DFT (LDA) run on Rb2AgRhCl6 (space group Fm-3m) (remark: doubtful: it includes the strain energy of another functional's geometry) finished: formation energy per atom = -1.44 eV per atom
DFT-r2SCAN run on Ti5Fe4Pt (space group No. 123) finished: volume magnetization μ_0M = 0.19 T, spin polarization of the density of states at the Fermi level = 3 %
vdW-DF3-opt1 run on TaIr3 (space group No. 194) finished: average volume per atom = 14.8 Å³/atom; vs observed: TaIr3 (Pm-3m): volume = 14.70 Å³/atom (diffraction)
r²SCAN+U run on Na2Mn2O3 (space group P43212) finished: effective mass of conduction electrons within the a–b plane = 0.48 m_e, electron effective mass along the c axis = 0.47 m_e
r²SCAN+U and HSE06 run on ZnNi2AsO6 (space group No. 1) finished: total (electronic + ionic) dielectric constant = 12.9
DFT-r2SCAN run on Gd2Fe3Si5 (space group P4/mnc) finished: shortest Fe–Si bond length = 2.32 Å, shortest Gd–Si bond length = 2.78 Å
DFT-r2SCAN run on SrZnOSe (space group Pnma) finished: magnitude of the Zn quadrupole coupling constant = 20.6 MHz, frequency of the uppermost Zn NQR line = 6.06 MHz, V_zz at the O nucleus = 7.06 ×10²¹ V/m², η_Q(O) = 0.55, magnitude of the O quadrupole coupling constant = 4.37 MHz, frequency of the uppermost O NQR line = 1.25 MHz
DFT-r2SCAN run on MgHf2Nb (space group No. 123) finished: unscreened free-electron (Drude) plasma energy = 4.45 eV, smallest principal Drude plasma energy ħω_p = 3.83 eV, lowest plasmon frequency = 16.39 eV, solar absorptivity of the opaque material = 43 %, luminous transmittance T_lum for a 10 nm thin film = 25 %, hyperbolic spectral bandwidth Δ(ħω) = 0.00 eV
r²SCAN+rVV10 run on MnRu2Sn (space group No. 225) (remark: not the ground state) finished: formation energy per atom = -0.23 eV per atom
BLYP run on Ag5IO6 (space group R-3c) finished: average volume per atom = 15.2 Å³/atom; vs observed: volume = 13.63 Å³/atom (diffraction)
r²SCAN+rVV10 run on BiCdI (space group No. 11) finished: bismuth 6s occupation number per atom = 1.9, centroid of the occupied Bi 6s PDOS (E_VBM = 0) = -10.29 eV, bismuth 6p occupation number per atom = 3.4, centroid of the occupied Bi 6p PDOS (E_VBM = 0) = -1.83 eV, cadmium 4d occupation number per atom = 10, centroid of the occupied Cd 4d PDOS (E_VBM = 0) = -8.88 eV
DFT-r2SCAN run on MnNi14Cu (space group No. 123) finished: V_zz at the Mn nucleus = -0.29 ×10²¹ V/m², η_Q(Mn) = 0.00, magnitude of the Mn quadrupole coupling constant = 2.30 MHz, frequency of the uppermost Mn NQR line = 0.689 MHz, V_zz at the Cu nucleus = 0.52 ×10²¹ V/m², η_Q(Cu) = 0.00
DFT-r2SCAN run on Hf5Al3C (space group No. 193), (10-10) facet (remark: on (10−10), next to Hf) finished: activation barrier E_a for H2O(ads) dissociation calculated with the r2SCAN functional = 0.30 eV, r2SCAN saddle-point energy for H2O dissociation = -0.657 eV
r²SCAN+rVV10 run on Bi4Sb3Te (space group No. 164) finished: D_calc = 8.21 g/cc, energy above the lowest-energy combination of other phases = 7 meV per atom, cohesive energy of the solid = 2.70 eV per atom, DOS at E_F = 0.14 per eV per atom
r²SCAN+rVV10 run on GeMoTe6 (space group No. 12) finished: shortest Ge–Mo bond length = 2.64 Å, shortest Ge–Te bond length = 2.71 Å, shortest Mo–Te bond length = 2.81 Å, nearest-neighbour Te–Te distance = 2.86 Å
DFT-r2SCAN run on Ta5Mo4Ir (space group No. 123) finished: ε_2^inter(3 eV) = 18, ε_2^inter(5 eV) = 17
DFT-r2SCAN run on Mg2ZrPt5 (space group I4/mmm) (remark: metallic, and in good metals electrons carry most of the heat) finished: bulk/shear modulus ratio = 2.14, longitudinal sound velocity = 4.46 km/s, v_t = 2.40 km/s, average sound velocity = 2.68 km/s, Debye temp. = 317 K, κ_min = 0.82 W m-1 K-1
r²SCAN+rVV10 and r²SCAN run on C4H6FN3Zn (space group I-42d) finished: largest longitudinal piezoelectric stress constant = 0.02 C/m², hydrostatic charge coefficient d_h (absolute value) = 0.0 pC/N, largest longitudinal piezoelectric voltage constant = 107 mV m/N, maximum thickness-mode electromechanical coupling coefficient k_t² = 0.0 %, maximum TSM electromechanical coupling k² = 0.3 %, maximum effective transverse piezoelectric coefficient e_31,f = 0.06 C/m²
r²SCAN+U+rVV10 run on Cs6VCl8 (space group No. 225) finished: ⟨q_Bader⟩(Cs) = 0.86 e, ⟨q_Bader⟩(V) = 1.46 e, ⟨q_Bader⟩(Cl) = -0.83 e
r²SCAN + spin-orbit coupling run on BaNiC2 (space group No. 38), electrons (remark: The undoped crystal's own electrons and holes change the coefficient by 10 μV/K or more up to 10¹⁸ per cm³ at 300 K, up to 10¹⁹ at 600 K and up to 10²⁰ at 900 K, and the second set's often at heavier doping and lower temperature too. Those values hang on the gap, and on giving electrons and holes the same relaxation time. r2SCAN usually makes a gap too narrow. HSE06 gives these bands a gap of 0.77 eV) finished: largest ratio of power factor to scattering time at 300 K = 22 ×10¹⁰ W/(m K² s), largest ratio of power factor to scattering time at 600 K = 52 ×10¹⁰ W/(m K² s), largest ratio of power factor to scattering time at 900 K = 81 ×10¹⁰ W/(m K² s)
DFT-HSE06 run on Na2ErSbTe4 (space group P2/m) (remark: 4f levels left out) finished: theoretical direct band gap = 1.69 eV, theoretical band gap in the presence of spin-orbit coupling = 1.33 eV, theoretical lowest direct bandgap including spin-orbit interaction = 1.51 eV
DFT-r2SCAN run on Zr2Ir4P3 (space group No. 189) finished: ρ × λ (worst axis) = 124 ×10⁻¹⁶ Ω m²
HSE06 + spin-orbit coupling run on Ruddlesden-Popper Sr2HfO4 (space group I4/mmm), holes finished: largest ratio of power factor to scattering time at 300 K = 15 ×10¹⁰ W/(m K² s), largest ratio of power factor to scattering time at 600 K = 34 ×10¹⁰ W/(m K² s), largest ratio of power factor to scattering time at 900 K = 44 ×10¹⁰ W/(m K² s)
DFT-r2SCAN run on LaIrSiN (space group No. 129) finished: luminous transmittance T_lum for a 10 nm thin film = 52 %, hyperbolic spectral bandwidth Δ(ħω) = 0.00 eV, average interband dielectric loss factor ε″ over the 800–2500 nm band = 1.5
DFT-r2SCAN run on Sc5Ir6Zn (space group No. 71) finished: ε_2^inter(0.5 eV) = 68, ε_2^inter(0.75 eV) = 45, ε_2^inter(1 eV) = 47, ε_2^inter(1.25 eV) = 38, ε_2^inter(1.5 eV) = 26, ε_2^inter(2 eV) = 14
r²SCAN+rVV10 run on RbYS2 (space group R-3m) finished: modulus of rigidity = 30 GPa, E = 75 GPa
HSE06+BSE run on Li3PO4 (space group No. 121) finished: ground-state direct-exciton binding energy = 1.560 eV, first bright exciton energy E_X = 7.824 eV, RI at 589 nm (incl. excitons) = 1.644; vs observed: Li3PO4 (Pmn21): refractive index = 1.55 (at 589 nm, least principal value, optical mineralogy)
DFT-r2SCAN run on Ta2MoRh (space group P4/mmm) finished: density of states at the Fermi level = 0.64 per eV per atom
r²SCAN+rVV10 run on La4SnSe2S (space group No. 74) (remark: metallic, and in good metals electrons carry most of the heat) finished: bulk/shear modulus ratio = 1.80, longitudinal sound velocity = 4.41 km/s, v_t = 2.49 km/s, average sound velocity = 2.77 km/s, Debye temp. = 268 K, κ_min = 0.55 W m-1 K-1
DFT-r2SCAN run on ZnBe3P2N6 (space group No. 1) finished: r2SCAN-calculated ε_inf = 4.55
r²SCAN+rVV10 run on HoICl2 (space group No. 12) finished: formation energy per atom = -2.32 eV per atom
r²SCAN+rVV10 run on YAg(IO3)4 (space group Cc) finished: oxygen 2p occupation number per atom = 4.9, centroid of the occupied O 2p PDOS (E_VBM = 0) = -3.45 eV